Computed values

Formula & Space group & Case & Method & Remark & Theoretical band gap [eV] & expt. \\
\hline
orthorhombic Y₃AlSe₆ & No. 36 & - & HSE06 hybrid DFT & - & 2.6 & - \\
monoclinic V₂SiO₆ & No. 14 & - & r²SCAN+U & - & 1.2 & - \\
Rb4MgPu3O12 & Im-3m & - & r2SCAN meta-GGA & - & 0.4 & - \\
orthorhombic Cd₆Te₅S & No. 23 & - & HSEsol & - & 0.8 & - \\
NaGaIn2I6 & R-3 & - & HSE06 hybrid DFT & - & 1.3 & - \\
SnGeSe4 & I-4 & - & HSE06 hybrid DFT & - & 2.4 & - \\
monoclinic Pd₂TiO₄ & No. 10 & - & HSEsol & - & 1.1 & - \\
orthorhombic SrMgAuSi₂ & No. 22 & - & HSE06 hybrid DFT & - & 0.0 & - \\
K2TiS3 & C2/c & - & HSE06 hybrid DFT & - & 2.1 & - \\
tetragonal Co₃Pt₅(110) surface & No. 123 & film thickness 3.8 Å & HSEsol & - & 0.0 & - \\
trigonal HgCrIO₆ & No. 149 & - & HSE06 hybrid DFT & - & 1.9 & - \\
Ti2ZrNi4Sb4 & I-42m & +1.5% shear strain between [100] and [001] & DFT (PBEsol) & - & 0.7 & - \\
BaZr₀.₉₀₅Ti₀.₀₉₅O₃ & No. 221 & random substitutional alloy & HSE06 hybrid DFT & - & 4.4 & - \\
monoclinic Li₂UNbO₆ & No. 14 & - & r²SCAN+U & - & 2.1 & - \\
monoclinic RbAgCoBr₄ & No. 11 & - & HSE06 hybrid DFT & - & 3.6 & - \\
tetragonal Sc₄ZrRu & No. 123 & - & r2SCAN meta-GGA & - & 0.0 & - \\
tetragonal FeCo₂PtN & No. 123 & at a pressure of 12 GPa & HSE06 hybrid DFT & - & 0.0 & - \\
monoclinic ZrTeS₄ & No. 12 & - & HSE06+D3 & - & 1.5 & - \\
tetragonal Ba₂AgCuS₂F₂ & No. 115 & - & r2SCAN meta-GGA & - & 1.9 & - \\
cubic lead hafnate & No. 221 & - & HSE06 hybrid DFT & - & 3.5 & PbHfO3 (perovskite, Pbam): band gap = 3.4 eV (optical measurement) \\
orthorhombic TaPd₅ & No. 65 & - & PBEsol+SOC & - & 0.0 & - \\
MgGa2GeO6 & R-3 & - & TASK & - & 5.5 & - \\
monoclinic Rb₃YAc₂O₆ & No. 12 & - & HSE06 hybrid DFT & - & 4.5 & - \\
tetragonal ordered Al₀.₅In₀.₅N & No. 115 & - & HSE06 hybrid DFT & - & 2.3 & Al0.5In0.5N (alloy, wurtzite, P63mc): optical gap = 2.56 eV (film, sputtered on sapphire, degenerate n-type 10^20-10^21 cm-3, Burstein-Moss shifted) \\
trigonal Li₂ReCl₆ & No. 162 & - & r2SCAN meta-GGA & - & 1.7 & - \\
Na2TlHoI6 & R3 & - & HSE06 hybrid DFT & 4f levels left out & 3.8 & - \\
cubic ScAlRh₂ & No. 225 & - & PBEsol+DMFT & - & 0.0 & - \\
monoclinic BaCdTiSe₄ & No. 11 & - & MN15 & - & 3.5 & - \\
monoclinic AgHfCl₆ & No. 12 & - & HSE06 hybrid DFT & - & 1.4 & - \\
Ho3GaO6 & Cmc21 & - & HSE06 hybrid DFT & 4f levels left out & 5.3 & - \\
Sr2RhPdH6 & I4/mmm & - & r2SCAN meta-GGA & - & 0.0 & - \\
monoclinic Y₂ZnO₄ & No. 12 & - & r²SCANh & - & 4.4 & - \\